First-principles data

formula & symmetry & case & functional & calculated band gap E$_g$ [eV] & expt. \\
\hline
KRbI$_2$ & Fm$\bar{3}$m & - & r2SCAN & 4.08 & - \\
NaFeAs & P4/nmm & - & rSCAN & 0.00 & - \\
TiMg$_2$O$_3$ & P6$_3$/mmc & - & HSE06 & 1.90 & - \\
TiRb$_2$F$_6$ & P$\bar{3}$m1 & - & r2SCAN & 5.53 & - \\
Re$_2$V$_5$B$_8$ & Immm & - & PBE & 0.00 & - \\
GaAlCl4 & I-42m & - & HSE06 & 4.95 & - \\
AlGaSbAs(11$\bar{2}$0) surface & R3m & 4.2-Å-thick slab & HSEsol & 2.18 & - \\
antifluorite SnCa$_2$ & - & start: HSE06 & GW (G0W0@HSE06) & 1.37 & SnCa2 (PbCl2 type, Pnma): band gap 0.9 eV \\
SnHf & P2$_1$3 & - & LDA & 0.00 & - \\
Li9Zn2P2F7 & Pm & - & r2SCAN & 1.76 & - \\
delafossite CuScO$_2$ & R$\bar{3}$m & - & r2SCAN & 2.51 & optical gap 3.88 eV (3-layer polytype, powder, UV-vis absorption spectra) \\
hexagonal diamond Si & P63/mmc & -3% biaxial strain in the (10-10) plane & rSCAN & 0.00 & unstrained Si (4-layer polytype, P63/mmc): band gap 1.2 eV (optical transmission) \\